Calculated properties

Nb2CoP (P21/m) was studied in r2SCAN, where its elastic constant C11 equals 407 GPa, its elastic constant C12 equals 152 GPa, its elastic constant C13 equals 141 GPa, its elastic constant C22 equals 359 GPa, its elastic constant C23 equals 169 GPa and its elastic constant C33 equals 338 GPa.

Y₅Ni₂ (C2/c) was studied in r2SCAN, where its elastic constant C11 equals 78.8 GPa, its elastic constant C12 equals 42.6 GPa, its elastic constant C13 equals 34.6 GPa, its elastic constant C22 equals 85.8 GPa, its elastic constant C23 equals 43.2 GPa and its elastic constant C33 equals 90.5 GPa.

Rb₂Ca₂Si₃O₉ (Pc) was studied in r2SCAN, where its elastic constant C11 equals 123 GPa, its elastic constant C12 equals 43.8 GPa, its elastic constant C13 equals 37.5 GPa, its elastic constant C22 equals 92.4 GPa, its elastic constant C23 equals 49.7 GPa and its elastic constant C33 equals 106 GPa.

Within r2SCAN, TiNb5C6 (C2/m) is found to have an elastic constant C46 of 34.3 GPa.

Cu2CdSiSe4 (I-42m) was studied in r2SCAN, where its elastic constant C11 equals 92.2 GPa, its elastic constant C12 equals 59.4 GPa, its elastic constant C13 equals 56.0 GPa, its elastic constant C33 equals 83.3 GPa, its elastic constant C44 equals 35.7 GPa and its elastic constant C66 equals 37.2 GPa.

Within r2SCAN, Al₅P₃Se₃ (Pmm2) is found to have an elastic constant C44 of 40.3 GPa, an elastic constant C55 of 48.8 GPa and an elastic constant C66 of 17.4 GPa.

MoP2O7 (P21/c) was studied in r2SCAN+U, where its elastic constant C46 equals -16.3 GPa.

CaLaPtSi₃ (Fmmm) was studied in r2SCAN, where its elastic constant C44 equals 39.1 GPa, its elastic constant C55 equals 76.0 GPa and its elastic constant C66 equals 51.9 GPa.

Nb₆PdSn (Cmmm) was studied in r2SCAN, where its elastic constant C11 equals 233 GPa, its elastic constant C12 equals 155 GPa, its elastic constant C13 equals 153 GPa, its elastic constant C22 equals 243 GPa, its elastic constant C23 equals 142 GPa and its elastic constant C33 equals 237 GPa.

Within r2SCAN, Ba₂TaO₃N (Immm) is found to have an elastic constant C44 of 40.4 GPa, an elastic constant C55 of 39.5 GPa and an elastic constant C66 of 90.2 GPa.

C₂₂H₂₄La₂O₁₆ (P1̄) was studied in r2SCAN+rVV10, where its elastic constant C11 equals 42.5 GPa, its elastic constant C12 equals 6.9 GPa, its elastic constant C13 equals 12.2 GPa, its elastic constant C22 equals 28.4 GPa, its elastic constant C23 equals 15.7 GPa and its elastic constant C33 equals 67.3 GPa.

I (Immm) was studied in r2SCAN+rVV10, where its elastic constant C11 equals 173 GPa, its elastic constant C12 equals 19.1 GPa, its elastic constant C13 equals -0.4 GPa, its elastic constant C22 equals 27.5 GPa, its elastic constant C23 equals 3.6 GPa and its elastic constant C33 equals 18.9 GPa.

Within r2SCAN, TlSbF₄ (P2₁/c) is found to have an elastic constant C44 of 6.0 GPa, an elastic constant C55 of 8.0 GPa, an elastic constant C66 of 7.0 GPa, an elastic constant C15 of -3.0 GPa, an elastic constant C25 of -5.1 GPa and an elastic constant C35 of -2.2 GPa.

Within r2SCAN, Sc4SiPTe2 (P2/m) is found to have an elastic constant C11 of 146 GPa, an elastic constant C12 of 40.0 GPa, an elastic constant C13 of 49.7 GPa, an elastic constant C22 of 144 GPa, an elastic constant C23 of 50.5 GPa and an elastic constant C33 of 134 GPa.

AgZn₃Al (Cm) was studied in r2SCAN, where its elastic constant C44 equals 29.1 GPa, its elastic constant C55 equals 26.0 GPa, its elastic constant C66 equals 36.7 GPa, its elastic constant C15 equals 2.1 GPa, its elastic constant C25 equals 4.2 GPa and its elastic constant C35 equals -7.5 GPa.

Ba8Pd2Pt (C2/m) was studied in r2SCAN, where its elastic constant C11 equals 19.0 GPa, its elastic constant C12 equals 18.2 GPa, its elastic constant C13 equals 9.5 GPa, its elastic constant C22 equals 24.7 GPa, its elastic constant C23 equals 10.7 GPa and its elastic constant C33 equals 29.3 GPa.

Within r2SCAN, B2 MgAg (Pm-3m) is found to have an elastic constant C11 of 89.8 GPa, an elastic constant C12 of 61.3 GPa and an elastic constant C44 of 54.5 GPa. In experiments on MgAg (Pm-3m), the C11 is 84 GPa (B2, single crystal, 298 K), the C12 is 56.4 GPa (at 300 K, by ultrasonic pulse-echo, on a single crystal) and the C44 is 48 GPa (B2, single crystal, 298 K).

Within r2SCAN+U, CoPtSbO₆ (P4₂nm) is found to have an elastic constant C11 of 279 GPa, an elastic constant C12 of 210 GPa, an elastic constant C13 of 157 GPa, an elastic constant C33 of 490 GPa, an elastic constant C44 of 109 GPa and an elastic constant C66 of 204 GPa.

La2IrPt (P-3m1) was studied in r2SCAN, where its elastic constant C11 equals 129 GPa, its elastic constant C12 equals 81.9 GPa, its elastic constant C13 equals 70.4 GPa, its elastic constant C33 equals 139 GPa, its elastic constant C44 equals 30.9 GPa and its elastic constant C14 equals 6.3 GPa.

Ti8C2N (C2/m) was studied in r2SCAN, where its elastic constant C44 equals 88.4 GPa, its elastic constant C55 equals 92.4 GPa, its elastic constant C66 equals 59.9 GPa, its elastic constant C15 equals -8.6 GPa, its elastic constant C25 equals 5.9 GPa and its elastic constant C35 equals -4.1 GPa.

Bi2ZnO4 (C2/m) was studied in r2SCAN, where its elastic constant C44 equals 29.1 GPa, its elastic constant C55 equals 47.9 GPa, its elastic constant C66 equals 14.8 GPa, its elastic constant C15 equals 2.1 GPa, its elastic constant C25 equals 5.6 GPa and its elastic constant C35 equals -16.3 GPa.

MgGa2Te3Se (P1) was studied in r2SCAN+rVV10, where its elastic constant C24 equals 2.7 GPa, its elastic constant C25 equals 0.5 GPa, its elastic constant C26 equals 1.6 GPa, its elastic constant C34 equals 2.5 GPa, its elastic constant C35 equals -2.8 GPa and its elastic constant C36 equals -0.1 GPa.

Within r2SCAN+U, Ni₂CoTi₃(PO₄)₆ (P1) is found to have an elastic constant C44 of 63.6 GPa, an elastic constant C55 of 62.7 GPa, an elastic constant C66 of 63.1 GPa, an elastic constant C14 of 0.2 GPa, an elastic constant C15 of -3.8 GPa and an elastic constant C16 of -3.5 GPa.

Sr2GaAlS5 (Cmc21) was studied in r2SCAN, where its elastic constant C44 equals 27.9 GPa, its elastic constant C55 equals 34.0 GPa and its elastic constant C66 equals 34.6 GPa.

KCu₄AsS₄ (P2₁) was studied in r2SCAN, where its elastic constant C44 equals 24.0 GPa, its elastic constant C55 equals 22.4 GPa, its elastic constant C66 equals 18.9 GPa, its elastic constant C15 equals 9.0 GPa, its elastic constant C25 equals 5.3 GPa and its elastic constant C35 equals 6.6 GPa.

Within r2SCAN, Ca₂SiS₄ (Ama2) is found to have an elastic constant C11 of 63.8 GPa, an elastic constant C12 of 23.5 GPa, an elastic constant C13 of 37.6 GPa, an elastic constant C22 of 67.8 GPa, an elastic constant C23 of 18.7 GPa and an elastic constant C33 of 92.5 GPa.

Within r2SCAN, Ba2NiSn3 (Fmmm) is found to have an elastic constant C11 of 93.1 GPa, an elastic constant C12 of 17.2 GPa, an elastic constant C13 of 39.1 GPa, an elastic constant C22 of 63.5 GPa, an elastic constant C23 of 17.0 GPa and an elastic constant C33 of 95.2 GPa.

Ti₄CN₃ (R3̄m) was studied in r2SCAN, where its elastic constant C11 equals 557 GPa, its elastic constant C12 equals 149 GPa, its elastic constant C13 equals 159 GPa, its elastic constant C33 equals 543 GPa, its elastic constant C44 equals 214 GPa and its elastic constant C14 equals -15.4 GPa.

Mg2TiTa2N6 (C2/m) was studied in r2SCAN, where its elastic constant C44 equals 32.8 GPa, its elastic constant C55 equals 88.5 GPa, its elastic constant C66 equals 183 GPa, its elastic constant C15 equals 7.7 GPa, its elastic constant C25 equals -18.7 GPa and its elastic constant C35 equals -6.1 GPa.

Within r2SCAN+U, Gd₇Ti₈O₂₆ (P1) is found to have an elastic constant C11 of 251 GPa, an elastic constant C12 of 88.0 GPa, an elastic constant C13 of 87.6 GPa, an elastic constant C22 of 188 GPa, an elastic constant C23 of 72.7 GPa and an elastic constant C33 of 236 GPa.

Within r2SCAN, Ni₂Au₂Zn₃ (C2/m) is found to have an elastic constant C11 of 204 GPa, an elastic constant C12 of 132 GPa, an elastic constant C13 of 117 GPa, an elastic constant C22 of 187 GPa, an elastic constant C23 of 141 GPa and an elastic constant C33 of 172 GPa.

La₃Zn₂In₄ (C2/m) was studied in r2SCAN, where its elastic constant C11 equals 104 GPa, its elastic constant C12 equals 40.2 GPa, its elastic constant C13 equals 24.7 GPa, its elastic constant C22 equals 130 GPa, its elastic constant C23 equals 30.1 GPa and its elastic constant C33 equals 116 GPa.